When hexagonal BaFCl (P6̄m2) is calculated with r2SCAN, the volume is 24.7 Å^3/atom. In experiments on BaFCl (P4/nmm), the volume is 23.25 Å³/atom (diffraction).
We ran GFN1-xTB (tight binding) on GaAl4P5 (I-4) (-0.5% biaxial strain in the (110) plane) and found that its volume is 21.5 Å^3/atom.
We ran LAK on NbNi2 (P6/mmm) and found that its volume is 13.5 Å^3/atom.
When trigonal HgSiTe (P3m1) is calculated with r2SCAN+rVV10, the volume is 25.0 Å^3/atom.
When tetragonal SrIrGa₅ (P4/mmm) is calculated with r2SCAN, the volume is 19.5 Å^3/atom.
When trigonal NaTlCdCl₆ (P3̄1c) is calculated with r2SCAN+rVV10, the volume is 25.7 Å^3/atom.
When monoclinic Ag₃Zn₃Ga₂ (C2/m) is calculated with r2SCAN, the volume is 16.3 Å^3/atom.
When rhombohedral C₅N₄ (R3c) (at 1.5 GPa) is calculated with rVV10, the volume is 12.7 Å^3/atom.
When cubic Pd₂CuIn (Fm3̄m) is calculated with r2SCAN, the volume is 15.3 Å^3/atom.
When cubic MgRuIrSn (F4̄3m) is calculated with r2SCAN, the volume is 15.6 Å^3/atom.
We ran r2SCAN on a statistically disordered mixed crystal of In₁.₇₉₂Al₀.₂₀₈O₃ (R3̄c) and found that its volume is 12.3 Å^3/atom.
We ran r2SCAN on orthorhombic BaSrTi₂O₆ (Pmm2) and found that its volume is 12.4 Å^3/atom.
We ran r2SCAN on orthorhombic Y₂ScInN₄ (Cmmm) (-1.2% biaxial strain in the (001) plane) and found that its volume is 13.2 Å^3/atom.
When A-site-ordered spinel CuGaCr₄S₈ is calculated with r2SCAN, the volume is 17.6 Å^3/atom.
When orthorhombic SrMn₂B₆ (Immm) is calculated with r2SCAN, the volume is 9.6 Å^3/atom.
We ran r2SCAN+rVV10 on orthorhombic Rb₂NaPbCl₅ (Cmc2₁) and found that its volume is 29.9 Å^3/atom.
We ran r2SCAN on triclinic Li₄TeO₅ (P1̄) and found that its volume is 9.1 Å^3/atom. Experimentally, Li4TeO5 (P-1) has a volume of 9.12 Å³/atom (diffraction).
We ran r2SCAN on MnRhPd14 (Amm2) and found that its volume is 14.9 Å^3/atom.
When SrHg4Cd (P-6) is calculated with r2SCAN, the volume is 26.4 Å^3/atom.
We ran r2SCAN+rVV10 on KLaAu2Sb2 (P-3m1) and found that its volume is 28.6 Å^3/atom.
When trigonal CsSnSbBr₆ (P312) is calculated with PBEsol, the volume is 42.2 Å^3/atom.
When TaNi (P4/nmm) is calculated with EAM (force field), the volume is 14.2 Å^3/atom.
We ran r2SCAN on monoclinic VPd₂Pt₈ (C2/m) and found that its volume is 15.0 Å^3/atom.
We ran r2SCAN on monoclinic Sc₂InAl₂N₅ (C2/m) (+1% biaxial strain in the (001) plane) and found that its volume is 10.6 Å^3/atom.